Calculated properties

| Formula | Symmetry | System | measured | Theory | Remark | Computed energy band gap [eV] |
|---|---|---|---|---|---|---|
| MgGaAlS3Te | P1 | - | - | DFT (PBEsol) | - | 2.25 |
| monoclinic Ag3Sn4 | C2/m | - | - | HSE06 hybrid DFT | - | 0.00 |
| monoclinic Er2C2Te | C2/c | - | - | HSE06 hybrid DFT | 4f levels left out | 0.00 |
| tetragonal NbFe2Ir | P4/mmm | - | - | HSE06 hybrid DFT | - | 0.00 |
| tetragonal MgAuSb | I-4c2 | - | - | HSE06 hybrid DFT | - | 0.00 |
| rhombohedral Sr2Y | R-3m | - | - | DFT-LDA | - | 0.00 |
| monoclinic BaCuMgF7 | P21/c | - | - | HSE06 hybrid DFT | - | 3.52 |
| cubic copper(I) tetracyanoborate (CuBC4N4) | P-43m | -3% [001] uniaxial strain | - | HSE06 hybrid DFT | - | 4.77 |
| tetragonal IrNiIn4 | P4/mmm | lattice fixed to that of IrNiSn4 | - | HISS | - | 0.00 |
| orthorhombic Sc5Pd4Pt5ZnSn4 | Imm2 | - | - | r2SCAN meta-GGA | - | 0.00 |
| orthorhombic CsLi2BrCl2 | Cmcm | - | - | HSE06 hybrid DFT | - | 6.42 |
| trigonal BaScIrO6 | P312 | - | - | r2SCAN meta-GGA | - | 0.19 |
| orthorhombic Ca2Co(CN)2 | Ibam | - | - | HSE06 hybrid DFT | - | 0.00 |
| (110)-oriented tetragonal Mg2NiAg surface | P4/mmm | 10.8 Å slab | - | HSE06 hybrid DFT | - | 0.00 |
| rhombohedral AlYO3 | R-3 | - | - | DFT (PBEsol) | - | 4.74 |
| Sc7TaW12O48 | P1 | - | - | HSEsol | - | 0.50 |
| wolframite-type scandium niobate | P2/c | - | band gap = 4.8 eV (monoclinic wolframite-type, powder, UV-vis diffuse reflectance) | HSE06 hybrid DFT | - | 5.13 |
| tetragonal silver(I) phosphate (Ag3PO4) | I-42m | - | - | DFT (PBEsol) | - | 0.00 |
| tetragonal carbon dioxide (CO2) | P42/mnm | pressure: 1 GPa | - | sX-LDA | - | 7.94 |
| MgIn2S4 | Imma | on the r2SCAN structure | - | r²SCANh | - | 2.09 |
| orthorhombic FeTa4Se4 | Pbam | - | - | r²SCAN+rVV10 | - | 0.00 |
| trigonal K2Tl12O7 | P-3 | - | - | r²SCAN+rVV10 | - | 1.11 |
| 2H-SnS2 | P-3m1 | - | band gap = 2.3 eV (hexagonal) | r²SCANh | - | 2.49 |
| monoclinic Be2(PO4)(OH)·2H2O | P21/c | - | - | r²SCAN+rVV10 | - | 6.34 |